Calculated properties

When Ba5Si in C2/m, monoclinic is calculated with r²SCAN, the compression modulus is 10 GPa.

We ran GGA-PBEsol on CsYSe2 in R-3m and found that its compression modulus is 39 GPa.

When KGaCl4 in Pnna, orthorhombic is calculated with r2SCAN+rVV10, the compression modulus is 14 GPa.

When Nb9AuIn in I4mm, tetragonal is calculated with r²SCAN, the compression modulus is 170 GPa.

We ran r²SCAN on LaNiPtAl in R3m, rhombohedral and found that its compression modulus is 97 GPa.

When AlTiSbO6 in P4_2nm, tetragonal is calculated with r²SCAN, the compression modulus is 227 GPa.

We ran r2SCAN+rVV10 on LiSi2As3 in Cmc21 and found that its compression modulus is 58 GPa.

We ran r²SCAN on HgTi2Te4 in Fd-3m, cubic and found that its compression modulus is 52 GPa.

When BaIn2Te2Se2 in Cccm, orthorhombic is calculated with r2SCAN+rVV10, the compression modulus is 27 GPa.

In experiments on InNbO4 (P2/c), the bulk modulus is 179 GPa (powder, synchrotron X-ray diffraction under pressure). When InNbO4 in Cmcm, orthorhombic is calculated with r²SCAN, the compression modulus is 75 GPa.

We ran r²SCAN on hexagonal perovskite Ba5Nb4O15 and found that its compression modulus is 122 GPa.

When ZrIr2 in Fd-3m is calculated with r²SCAN, the compression modulus is 266 GPa.

We ran HSE12+SOC on HfPtNiZn in F-43m, cubic and found that its compression modulus is 176 GPa.

When CaMnO2 in R-3m is calculated with r2SCAN+U, the compression modulus is 136 GPa.

We ran MACE-MPA-0 (machine-learned potential) on Pd2Pb2SeS in Pc (2 + 2 superlattice) (remark: doubtful: it relaxed to a cell whose proportions differ from the given one's by over 8%) and found that its compression modulus is 60 GPa.

We ran r²SCAN on Na2Si3O7·H2O in P2_1/c, monoclinic and found that its compression modulus is 42 GPa.

We ran r2SCAN+rVV10 on GeSbSe in C2/m and found that its compression modulus is 25 GPa.

We ran r²SCAN on Ag2BiV3S6 in P-62m, hexagonal and found that its compression modulus is 66 GPa.

We ran r²SCAN on CuZnGa4 in I4/mcm, tetragonal and found that its compression modulus is 82 GPa.

We ran MACE-MPA-0 (machine-learned potential) on Cu2CrSbTe4 in R-3m, rhombohedral (superlattice with 1/1 periodicity) and found that its compression modulus is 35 GPa.

When Ca4Au3Sb in I4/mmm is calculated with r²SCAN, the compression modulus is 52 GPa.

When YNi2Ga in P6_3/mmc, hexagonal is calculated with r²SCAN, the compression modulus is 102 GPa.

Experiment gives TiB2 (P6/mmm) a bulk modulus of 237 GPa. When AlB2-type TiB2 is calculated with r²SCAN, the compression modulus is 261 GPa.

We ran GGA-PBEsol on CoNi3Pd2 in P2/m, monoclinic and found that its compression modulus is 217 GPa.

We ran r²SCAN on MnCo5Ge3 in P63/mcm and found that its compression modulus is 174 GPa.

We ran r²SCAN on Mg2Pt3Si in R-3m, rhombohedral and found that its compression modulus is 166 GPa.

We ran r²SCAN on BaBiVO5 in P-1, triclinic and found that its compression modulus is 32 GPa.

We ran r²SCAN on La3Cu2Zn2Si4 in Immm, orthorhombic and found that its compression modulus is 91 GPa.

When Mo5Pt3 in Cmmm, orthorhombic is calculated with r²SCAN, the compression modulus is 288 GPa.

When YPb2 in Cmcm, orthorhombic is calculated with r²SCAN, the compression modulus is 56 GPa.

We ran r²SCAN on Zr2Ni2Au in P4/mbm, tetragonal and found that its compression modulus is 161 GPa.

We ran r2SCAN+rVV10 on ordered ZnTe0.25S0.75 in Pmn2_1, orthorhombic and found that its compression modulus is 72 GPa.